## trimanganese carbide [Pnma]
r2SCAN results
ΔH_f: 0.02 eV per atom
experiment: formation enthalpy = -15.1 kJ/mol, or -0.0391 eV/atom (298 K)

## Mn2Pd9Bi [P4/mmm]
r2SCAN results
incompressibility: 154 GPa

## GaAs0.3125Sb0.6875/Al0.875Ga0.125As0.9375Sb0.0625 on InP(001)
HSE06 with spin–orbit coupling results
conduction band discontinuity ΔE_c (positive if higher in Al0.875Ga0.125As0.9375Sb0.0625): 0.0506 eV
valence band discontinuity ΔE_v (positive if higher in GaAs0.3125Sb0.6875): 0.846 eV
theoretical energy gap of GaAs0.3125Sb0.6875: 0.652 eV
theoretical energy gap of Al0.875Ga0.125As0.9375Sb0.0625: 1.55 eV

## LaSeH [P-6m2]
PBEsol results
v_t (polycrystal): 2.871 km s⁻¹
Debye temperature from elastic constants: 354.1 K

## SrGaAsO [Cmcm], (010) surface
band alignment in G0W0 (on r²SCAN's bands) results
remark: the crystal distorts in a learned potential
G0W0 ionization potential of the most stable surface: 5.60 eV
surface G0W0 electron affinity: 4.08 eV

## amorphous SiO2/largely crystalline HfO2 with an oxide layer of 75% Ge and 25% Y
r²SCAN with HSE06's opening results
remark: a learned potential made the glass
theoretical energy gap of the slab: 4.849 eV

## L12 TiIr3, Pd_Ir defect, substitution level 1/24
vdW-DF results
density of states N(E) averaged over approximately E_F ± 0.4 eV: 0.729 states/eV per atom

## Ca5Au2 [C2/c], -2.4% strain applied along the [010] axis
r2SCAN results
a-axis length: 16.92 angstrom
unit-cell parameter b: 6.748 angstrom
cell length c: 7.810 angstrom
density: 4.467 g/cm³
average nearest-neighbor distance: 3.016 angstrom
d_min(Au–first shell): 2.987 angstrom
experiment: Ca5Au2 (C2/c): a = 16.857, b = 6.809, c = 7.746 Å (diffraction, on the paper's own axes)

## Ge2SbS3 [P21/m]
r²SCAN+rVV10 results
free-carrier plasma energy without interband screening: 1.91 eV
smallest eigenvalue of the unscreened plasma frequency tensor: 0.73 eV
energy of the lowest-lying plasmon: 0.77 eV
spectral width of the transmission window above the plasmon: 0.15 eV
solar absorptance of an opaque sample: 64 %
T_lum (film thickness 10 nm): 46 %

## glassy tantalum scandium oxide (Ta0.88Sc0.12O2.38)
r²SCAN+rVV10 results
remark: a learned potential made the glass; this method failed its lab check; its conductivities tend to be low
thermal conductivity (Allen-Feldman, 300 K): 0.700 W m-1 K-1
thermal diffusivity α at 300 K: 0.312 mm²/s

## ordered In0.25Al0.75P [P-43m], V_Al defect, at the chemical potential limit most favorable to the defect
r²SCAN with HSE06 band edges results
formation energy at the VBM for charge state +3: 1.11 eV
formation energy at the VBM for charge state +2: 1.83 eV
formation energy at the VBM for charge state +1: 2.27 eV
formation energy at the VBM for charge state 0: 3.84 eV
formation energy at the VBM for charge state -1: 4.74 eV
formation energy at the VBM for charge state -2: 6.09 eV

## K2Sb4S7 [C2/c]
r²SCAN+rVV10 shifted to the HSE06 gap results
n (λ = 589 nm, E at 23° to a): 2.70
refractive index at 589 nm for light polarized along b: 2.92
n (λ = 589 nm, E at 18° to c): 3.19

## BaNi4P2 [R-3m]
r2SCAN results
reflectivity at 450 nm: 38 %
reflectivity at 550 nm: 46 %
reflectivity at 633 nm: 55 %
reflectivity at 650 nm: 55 %

## Sc4GaSe2S [P2/m]
r2SCAN results
average interband ε₂ between 800 and 2500 nm: 17

## A15 Cr3Ru
PBEsol results
density of states N(E) averaged over approximately E_F ± 0.4 eV: 1.299 states/eV per atom

## CsKTeSe [P3m1]
vdW-DF-cx results
reciprocal of the direction-averaged inverse hole effective mass: 1.630 mₑ

## ordered ZnSn0.5Si0.5N2 [I-4]
r2SCAN results
energy above the ground-state hull: 26 meV/atom
cohesive energy of the solid: 4.25 eV per atom
density: 5.89 g/cm³
ΔE_f with SOC: -0.500 eV per atom

## AgSnO(PO4) [C2/c], (110) face, outermost layer Ag, subsurface O and OP, from the bulk band edges
r2SCAN results
surface ionization potential: 6.02 eV

## Cd2Si(P2O7)2 [C2/c]
r2SCAN results
electric field gradient V_zz at Cd: -8.48 ×10²¹ V/m²
η_Q(Cd): 0.12
electric field gradient V_zz at Si: -1.08 ×10²¹ V/m²
η_Q(Si): 0.80

## Ca4O3 [R-3m]
rev-vdW-DF2 results
cell volume per atom: 16.7 Å3/atom

## Mo5SiB2 [I4/mcm], (103) surface
r2SCAN results
specific surface energy: 3.05 J m⁻²

## Mg3MoO6 [R3], Co_i defect
r2SCAN results
binding energy for single-Co insertion: -1.64 eV
ΔV_rel(Co_i): 8.5 Å³
change in total magnetic moment of the cell on adding one Co atom: 1 Bohr magnetons

## ordered Hf0.25Ti0.75N [Pm-3m]
r2SCAN results
average Bader charge of Hf: 2.18 e
average Bader charge of Ti: 1.79 e
average Bader charge of N: -1.89 e

## Mg2HfSn2Se8 [P21], Cu_i defect
r²SCAN+rVV10 results
ΔV_rel(Cu_i): 7.4 Å³
change in total magnetic moment of the cell on adding one Cu atom: 0.00 Bohr magnetons

## Ti10Si7 [P-31m]
r2SCAN results
D(E_F): 0.46 per eV per atom

## CaBeSiO4 [Cm]
r²SCAN with spin–orbit coupling results
SOC-induced valence-band spin splitting: 0.00 meV
conduction-band spin splitting: 0.00 meV

## IrCu11 [P-62m], +3% biaxial strain in (11-20), no Poisson relaxation
PET-OMat-S (machine-learned potential) results
strain energy per atom: 21.44 meV/atom
mean in-plane normal stress in the tension-positive convention: 8.721 GPa

## non-crystalline Fe-B-Sc (29 at.% B and 7 at.% Sc, balance Fe)
r2SCAN results
remark: a learned potential made the glass
harmonic specific heat at 500 K: 0.551 J/g·K
harmonic specific heat at 600 K: 0.563 J/g·K

## VCo2Si [Fm-3m]
LDA results
remark: doubtful
cell volume per atom: 10.7 Å3/atom

## ordered Rb0.5K0.5CaSb [P4mm]
r²SCAN+rVV10 results
remark: without LO-TO splitting
highest Γ-point phonon frequency: 207 cm^-1

## Ag3AuTeSe [R3]
HLE16 results
remark: doubtful
average high-frequency dielectric constant: 7.827
static refractive index n(0) averaged over directions: 2.798

## CrRh [Cmmm]
r2SCAN results
ω_p: 4.21 eV
Fermi velocity v_F (rms): 3.39 ×10⁵ m/s
interconnect figure of merit ρλ: 10.1 ×10⁻¹⁶ Ω m²
ω_p,min: 3.09 eV
maximum plasma frequency: 4.67 eV
product of resistivity and electron mean free path along the most favourable axis: 8.23 ×10⁻¹⁶ Ω m²